DFT results

CoIr$_{6}$Zn (C2/m, no. 12); r²SCAN; largest local spin moment inside an integration sphere 1.99 μB
Ba$_{2}$La$_{2}$CoTe$_{2}$O$_{12}$ (R-3, no. 148); r2SCAN+U; largest local spin moment inside an integration sphere 2.62 μB [measured: ordered moment = 0.63 μB (for Co, 1.6 K, powder neutron diffraction)]